Simulation summary

We ran DFT-r2SCAN on Ti2VNi9 (P4/mmm) and found that its distance to the convex hull is 40 meV per atom, its cohesive energy of the solid is 5.00 eV per atom, its electronic density of states at the Fermi level N(EF) is 0.33 per eV per atom, its γ_band is 9.4 mJ/(mol K²) and its mass density is 8.28 g/cm3. When Ca2Rh3P3 (Pmmn) is calculated with DFT-r2SCAN, the distance to the convex hull is 10 meV per atom, the cohesive energy of the solid is 4.96 eV per atom, the electronic density of states at the Fermi level N(EF) is 0.30 per eV per atom, the γ_band is 5.60 mJ/(mol K²) and the mass density is 5.98 g/cm3. We ran DFT-r2SCAN on FeHf6Si2 (P-62m) and found that its distance to the convex hull is 109 meV per atom, its cohesive energy of the solid is 6.26 eV per atom, its electronic density of states at the Fermi level N(EF) is 0.76 per eV per atom, its γ_band is 16.02 mJ/(mol K²), its mass density is 11.7 g/cm3 and its E_form (SOC) is -0.466 eV per atom. We ran DFT-r2SCAN on Ga8Fe4Y (I4/mmm) and found that its distance to the convex hull is 21 meV per atom, its cohesive energy of the solid is 3.74 eV per atom, its electronic density of states at the Fermi level N(EF) is 0.40 per eV per atom, its γ_band is 12.3 mJ/(mol K²) and its mass density is 7.51 g/cm3. When CuSrP2 (Fmm2) is calculated with DFT-r2SCAN, the distance to the convex hull is 104 meV per atom, the cohesive energy of the solid is 3.80 eV per atom, the electronic density of states at the Fermi level N(EF) is 0.50 per eV per atom, the γ_band is 4.76 mJ/(mol K²) and the mass density is 4.45 g/cm3. We ran DFT-r2SCAN on GaZr6P2 (P-62m) and found that its distance to the convex hull is 48 meV per atom, its cohesive energy of the solid is 5.81 eV per atom, its electronic density of states at the Fermi level N(EF) is 0.25 per eV per atom, its γ_band is 5.40 mJ/(mol K²) and its mass density is 6.47 g/cm3. When Zn20Ir2Ce (Fd-3m) is calculated with DFT-r2SCAN, the distance to the convex hull is 9 meV per atom, the cohesive energy of the solid is 2.31 eV per atom, the electronic density of states at the Fermi level N(EF) is 0.34 per eV per atom, the γ_band is 18.2 mJ/(mol K²), the mass density is 8.62 g/cm3 and the E_form (SOC) is -0.233 eV per atom. We ran DFT-r2SCAN on CuPtLaCa (Amm2) and found that its distance to the convex hull is 18 meV per atom, its cohesive energy of the solid is 4.58 eV per atom, its electronic density of states at the Fermi level N(EF) is 0.69 per eV per atom, its γ_band is 6.48 mJ/(mol K²), its mass density is 7.49 g/cm3 and its E_form (SOC) is -0.669 eV per atom. When Al3IrY3Ge2 (P-62m) is calculated with DFT-r2SCAN, the distance to the convex hull is 0.0 meV per atom, the cohesive energy of the solid is 5.21 eV per atom, the electronic density of states at the Fermi level N(EF) is 0.24 per eV per atom, the γ_band is 5.04 mJ/(mol K²), the mass density is 6.42 g/cm3 and the E_form (SOC) is -0.982 eV per atom. We ran DFT-r2SCAN on Ga13Ag2 (R-3m) and found that its distance to the convex hull is 111 meV per atom, its cohesive energy of the solid is 2.73 eV per atom, its electronic density of states at the Fermi level N(EF) is 0.31 per eV per atom, its γ_band is 10.9 mJ/(mol K²) and its mass density is 6.46 g/cm3. When SnPtDy (P-62m) is calculated with DFT-r2SCAN (remark: 4f levels left out), the distance to the convex hull is 0.0 meV per atom, the electronic density of states at the Fermi level N(EF) is 0.29 per eV per atom, the γ_band is 2.01 mJ/(mol K²), the mass density is 12.27 g/cm3 and the E_form (SOC) is -1.182 eV per atom. When V2Hf (I4/mmm) is calculated with DFT-r2SCAN, the distance to the convex hull is 7 meV per atom, the cohesive energy of the solid is 5.23 eV per atom, the electronic density of states at the Fermi level N(EF) is 0.89 per eV per atom, the γ_band is 6.30 mJ/(mol K²), the mass density is 8.97 g/cm3 and the E_form (SOC) is 0.003 eV per atom. In experiments on V2Hf (Laves C15, Fd-3m), the density is 9.3 g/cm³. In experiments on V2Hf (Laves phase, Fd-3m), the Sommerfeld coefficient is 65.1 mJ/(mol K²). When In3RhMg2 (P6_3/mmc) is calculated with DFT-r2SCAN, the distance to the convex hull is 158 meV per atom, the cohesive energy of the solid is 2.86 eV per atom, the electronic density of states at the Fermi level N(EF) is 0.37 per eV per atom, the γ_band is 5.16 mJ/(mol K²) and the mass density is 6.53 g/cm3. When Pt2GaSi (Pmmn) is calculated with DFT-r2SCAN, the distance to the convex hull is 62 meV per atom, the cohesive energy of the solid is 5.41 eV per atom, the electronic density of states at the Fermi level N(EF) is 0.32 per eV per atom, the γ_band is 3.00 mJ/(mol K²), the mass density is 12.41 g/cm3 and the E_form (SOC) is -0.665 eV per atom. When Zn3Hf (Pm-3m) is calculated with DFT-r2SCAN, the distance to the convex hull is 26 meV per atom, the cohesive energy of the solid is 2.91 eV per atom, the electronic density of states at the Fermi level N(EF) is 0.57 per eV per atom, the γ_band is 5.36 mJ/(mol K²), the mass density is 9.74 g/cm3 and the E_form (SOC) is -0.215 eV per atom. We ran DFT-r2SCAN on La2Au3Al4Si (P-4m2) and found that its distance to the convex hull is 28 meV per atom, its cohesive energy of the solid is 4.48 eV per atom, its electronic density of states at the Fermi level N(EF) is 0.35 per eV per atom, its γ_band is 8.3 mJ/(mol K²), its mass density is 8.15 g/cm3 and its E_form (SOC) is -0.793 eV per atom. We ran DFT-r2SCAN on Ag4TeS5 (I4/m) and found that its distance to the convex hull is 56 meV per atom, its cohesive energy of the solid is 2.89 eV per atom, its electronic density of states at the Fermi level N(EF) is 0.41 per eV per atom, its γ_band is 9.7 mJ/(mol K²), its mass density is 6.14 g/cm3 and its E_form (SOC) is -0.035 eV per atom. We ran DFT-r2SCAN on Al3Zr5S (P6_3/mcm) and found that its distance to the convex hull is 19 meV per atom, its cohesive energy of the solid is 5.48 eV per atom, its electronic density of states at the Fermi level N(EF) is 0.57 per eV per atom, its γ_band is 12.06 mJ/(mol K²) and its mass density is 5.30 g/cm3. We ran DFT-r2SCAN on Pd2BaSbP (I4/mmm) and found that its distance to the convex hull is 31 meV per atom, its cohesive energy of the solid is 4.09 eV per atom, its electronic density of states at the Fermi level N(EF) is 0.36 per eV per atom, its γ_band is 4.25 mJ/(mol K²), its mass density is 7.51 g/cm3 and its E_form (SOC) is -0.851 eV per atom. We ran DFT-r2SCAN on AlNi6La2 (P-3m1) and found that its distance to the convex hull is 104 meV per atom, its cohesive energy of the solid is 4.64 eV per atom, its electronic density of states at the Fermi level N(EF) is 0.33 per eV per atom, its γ_band is 6.93 mJ/(mol K²) and its mass density is 7.75 g/cm3. We ran DFT-r2SCAN on Sn2Mg3Sr (C2/m) and found that its distance to the convex hull is 51 meV per atom, its cohesive energy of the solid is 2.65 eV per atom, its electronic density of states at the Fermi level N(EF) is 0.33 per eV per atom, its γ_band is 4.62 mJ/(mol K²), its mass density is 4.01 g/cm3 and its E_form (SOC) is -0.414 eV per atom. When La3Au4Zn7 (C2/m) is calculated with DFT-r2SCAN, the distance to the convex hull is 4 meV per atom, the cohesive energy of the solid is 3.13 eV per atom, the electronic density of states at the Fermi level N(EF) is 0.45 per eV per atom, the γ_band is 14.8 mJ/(mol K²), the mass density is 9.83 g/cm3 and the E_form (SOC) is -0.594 eV per atom. When AlZrSc2 (P4/mmm) is calculated with DFT-r2SCAN, the distance to the convex hull is 58 meV per atom, the cohesive energy of the solid is 4.58 eV per atom, the electronic density of states at the Fermi level N(EF) is 0.80 per eV per atom, the γ_band is 7.52 mJ/(mol K²) and the mass density is 3.98 g/cm3. When CaSn3 (Pm-3m) is calculated with DFT-r2SCAN, the distance to the convex hull is 53 meV per atom, the cohesive energy of the solid is 3.32 eV per atom, the electronic density of states at the Fermi level N(EF) is 0.24 per eV per atom, the γ_band is 2.24 mJ/(mol K²), the mass density is 6.18 g/cm3 and the E_form (SOC) is -0.356 eV per atom. In experiments on CaSn3 (Pm-3m), the density is 5.989 g/cm³ (298 K) and the formation enthalpy is -179.9 kJ/mol (powder, 298 K, experimental value quoted from Kubaschewski and Villa). When La12Cu10O31 (C2) is calculated with DFT-r2SCAN, the distance to the convex hull is 88 meV per atom, the cohesive energy of the solid is 5.65 eV per atom, the electronic density of states at the Fermi level N(EF) is 0.12 per eV per atom, the γ_band is 14.3 mJ/(mol K²) and the mass density is 6.14 g/cm3. When V2TaB (Cmcm) is calculated with DFT-r2SCAN, the distance to the convex hull is 72 meV per atom, the cohesive energy of the solid is 6.36 eV per atom, the electronic density of states at the Fermi level N(EF) is 0.68 per eV per atom, the γ_band is 6.36 mJ/(mol K²), the mass density is 9.80 g/cm3 and the E_form (SOC) is -0.485 eV per atom. We ran DFT-r2SCAN on Pt8Rh2Sb (C2/m) and found that its distance to the convex hull is 60 meV per atom, its cohesive energy of the solid is 5.41 eV per atom, its electronic density of states at the Fermi level N(EF) is 1.07 per eV per atom, its γ_band is 27.8 mJ/(mol K²), its mass density is 18.39 g/cm3 and its E_form (SOC) is -0.040 eV per atom. When AlZn2Ti3 (P4/mmm) is calculated with DFT-r2SCAN, the distance to the convex hull is 1 meV per atom, the cohesive energy of the solid is 3.76 eV per atom, the electronic density of states at the Fermi level N(EF) is 0.40 per eV per atom, the γ_band is 5.64 mJ/(mol K²) and the mass density is 5.34 g/cm3. We ran DFT-r2SCAN on HgCu3Rb2F12 (C2/m) and found that its distance to the convex hull is 0.0 meV per atom, its cohesive energy of the solid is 3.41 eV per atom, its electronic density of states at the Fermi level N(EF) is 0.22 per eV per atom, its γ_band is 9.4 mJ/(mol K²), its mass density is 4.92 g/cm3 and its E_form (SOC) is -2.061 eV per atom. We ran DFT-r2SCAN on Sn6CuCo (R-3) and found that its distance to the convex hull is 196 meV per atom, its cohesive energy of the solid is 3.33 eV per atom, its electronic density of states at the Fermi level N(EF) is 0.53 per eV per atom, its γ_band is 10.08 mJ/(mol K²), its mass density is 7.51 g/cm3 and its E_form (SOC) is 0.199 eV per atom. When Rb3As2 (C2/c) is calculated with r2SCAN+rVV10, the distance to the convex hull is 19 meV per atom, the cohesive energy of the solid is 2.23 eV per atom, the electronic density of states at the Fermi level N(EF) is 0.68 per eV per atom, the γ_band is 8.00 mJ/(mol K²) and the mass density is 3.77 g/cm3. We ran DFT-r2SCAN on GaZnRhCr (F-43m) and found that its distance to the convex hull is 35 meV per atom, its cohesive energy of the solid is 3.69 eV per atom, its electronic density of states at the Fermi level N(EF) is 0.31 per eV per atom, its γ_band is 2.92 mJ/(mol K²) and its mass density is 8.79 g/cm3.